According to r2SCAN+rVV10, monoclinic MnSe7Y4 (Cm, No. 8) has a mean electron effective mass of 0.60 m_e.
According to r2SCAN with HSE06 band edges, an Al-on-Ga antisite defect in triclinic AlGa3O6 (P-1, No. 2) (site 2i at 0.11 0.18 0.7, in the growth that favours it most) has a formation energy with Fermi level at valence band top (charge 0) of -0.01 eV.
At the PET-OMat-S (machine-learned potential) level, rhombohedral Ga2In3P4Sb (R3m, No. 160) (remark: without LO-TO splitting) shows a highest zone-center phonon frequency of 340 cm-1.
According to r2SCAN+rVV10, rhombohedral AlCoPtTi (R3m, No. 160) has a largest spin moment on one atom of 1.659 μB.
According to r2SCAN with spin–orbit coupling, tetragonal CoFe2 (P4/mmm, No. 123) has an orbital moments (spins along c, Co) of 0.061 μB and an orbital moments (spins along a, Co) of 0.061 μB.
At the r2SCAN level, hexagonal AlGaTh (P-6m2, No. 187) shows an interband ε2 (0.5 eV) of 70, an interband ε2 (0.75 eV) of 46, an interband ε2 (1 eV) of 35, an interband ε2 (1.25 eV) of 32, an interband ε2 (1.5 eV) of 35 and an interband ε2 (2 eV) of 22.
According to r2SCAN, orthorhombic N4Tb3Th (Cmmm, No. 65) (remark: 4f moments left out) has a net magnetic moment of 0.00 μB/atom.
According to r2SCAN+rVV10 with HSE06 band edges, Co on Zn's site in Ag2ZnSiTe4 (I-4) (in the growth that favours it most) has a formation energy with Fermi level at valence band top (charge +2) of 1.51 eV, a formation energy with Fermi level at valence band top (charge +1) of 0.74 eV, a formation energy with Fermi level at valence band top (charge 0) of 0.67 eV, a formation energy with Fermi level at valence band top (charge -1) of 1.73 eV and a formation energy with Fermi level at valence band top (charge -2) of 3.86 eV.
At the r2SCAN level, tetragonal Fe2P2U (I4/mmm, No. 139) shows a sizes of spin moments (with spin-orbit coupling, U) of 1.97 μB, a sizes of spin moments (with spin-orbit coupling, Fe) of 1.78 μB and a net spin moment (with spin-orbit coupling) of 1.14 μB per formula unit.
According to r2SCAN with spin–orbit coupling, hole transport in rhombohedral Cd2HgO3 (R-3m, No. 166) (remark: The undoped crystal's own electrons and holes change the coefficient by 10 μV/K or more up to 10¹⁹ per cm³ at 600 K and up to 10²⁰ at 900 K, and the second set's often at heavier doping and lower temperature too. Those values, of which some even have their sign reversed, hang on the gap, and on giving electrons and holes the same relaxation time. r2SCAN usually makes a gap too narrow. HSE06 gives these bands a gap of 1.35 eV) has a Seebeck coefficient at 600 K (doping 1e+18 per cm³) of -27 μV/K, a Seebeck coefficient at 600 K (doping 1e+19 per cm³) of 539 μV/K, a Seebeck coefficient at 600 K (doping 1e+20 per cm³) of 398 μV/K and a Seebeck coefficient at 600 K (doping 1e+21 per cm³) of 202 μV/K.
According to HSE06, triclinic Mo3Na2Te4 (P-1, No. 2) has a computed least direct gap of 1.37 eV and a computed band gap with spin-orbit coupling of 1.24 eV.
At the r2SCAN level, monoclinic FeK2P2S6 (P2_1/c, No. 14) shows a volume of 24.6 Å³/atom. Experiment gives it a volume of 24.28 Å³/atom (diffraction).